Simulation summary

| crystal | symmetry | experimental value | functional | remark | result |
|---|---|---|---|---|---|
| Na3Y3HfS8 | R-3m | - | r2SCAN | - | Bader volume averaged over Na sites 9.3 Å3; Bader volume averaged over Y sites 14.3 Å3; Bader volume averaged over Hf sites 12.3 Å3; Bader volume averaged over S sites 33.4 Å3 |
| Ba2RuOF6 | Cc | - | r2SCAN | - | main component V_zz of the EFG tensor at Ru -3.05 ×10²¹ V/m²; asymmetry parameter of the electric field gradient at Ru 0.71; abs(C_Q) for Ru 34.0 MHz; highest nuclear quadrupole resonance frequency of ruthenium 9.42 MHz; main component V_zz of the EFG tensor at O -4.19 ×10²¹ V/m²; asymmetry parameter of the electric field gradient at O 0.13 |
| Pr2US5 | Pnma | - | r2SCAN | - | bulk-to-shear modulus ratio 1.88; longitudinal elastic wave velocity (v_l) 4.63 km/s; transverse sound velocity 2.58 km/s; average sound speed v_avg 2.88 km/s; Debye temperature 300 K; glass limit of κ_lat 0.67 W/(m K) |
| C26H30Cu2N4O10 | P-1 | - | r²SCAN+rVV10 shifted to the HSE06 gap | - | n_∞ 1.64; optical dielectric constant 2.68; refractive index at a wavelength of 589 nm 1.66; birefringence in the long-wavelength limit 0.176; optical birefringence at 589 nm 0.184; V-number 43 |
| 2H-AgGaO2 | P63/mmc | AgGaO2 (3-layer polytype, R-3m): highest zone-centre phonon 674 cm⁻¹ (powder, Raman) | MACE-MPA-0 (machine-learned potential) | without LO-TO splitting | highest-frequency Γ mode without LO–TO splitting 630 cm⁻¹ |
| Ac3Pa2N5S2 | I4/mmm | - | HSE06 | - | theoretical E_gap 1.94 eV |
| RbTlUO4 | I4mm | - | r2SCAN | - | theoretical lowest direct bandgap including spin-orbit interaction 1.88 eV |
| Ca2PtCu3Ge4 | P-4m2 | - | r2SCAN | - | shear modulus 28.6 GPa; Young's modulus 77.7 GPa; Poisson's ratio 0.36; ρ_calc 7.11 g/cm³; K 90.2 GPa; A^U 0.21 |
| Cs2Hg2ThI6 | C2/m | - | r²SCAN+rVV10 | - | E_hull 114 meV atom⁻¹; E_coh 2.87 eV/atom; ρ_calc 5.38 g/cm³; E_form (SOC) -1.203 eV/atom |
| CdHg5S2Te4 | P3m1 | - | Stillinger-Weber (force field) | - | softest optical mode frequency at q = 0 (negative if unstable) 20.45 cm⁻¹ |
| NiPd3Cu4 | P4/mmm | - | r2SCAN | - | DOS at E_F 0.51 per eV per atom |
| film of Zr3Te(110) (I-4) on BaAgP(11-20) (P6_3/mmc) | - | - | r²SCAN+rVV10 with HSE06 band edges | this method failed a lab check: a barrier's change between two metals on one substrate | barrier height Φ_Bn 0.20 eV; barrier height Φ_Bp 0.53 eV |